Simulation summary

DFT (LDA) run on monoclinic Be₃MgCd₂Se₆ (space group C2, monoclinic) finished: V/N = 21 Å3/atom
r2SCAN-L run on orthorhombic Ba₄BiAsO₈ (space group Cmmm, orthorhombic), -0.75% uniaxial strain along [100] finished: V/N = 17 Å3/atom
r2SCAN+rVV10 run on orthorhombic RbIn₂SnBr₅ (space group Cmc2₁, orthorhombic) finished: V/N = 38 Å3/atom
DFT (r2SCAN) run on SiC (space group P3m1) finished: V/N = 11 Å3/atom [measured: SiC (24-layer polytype, R3m): volume = 10.37 Å³/atom (diffraction)]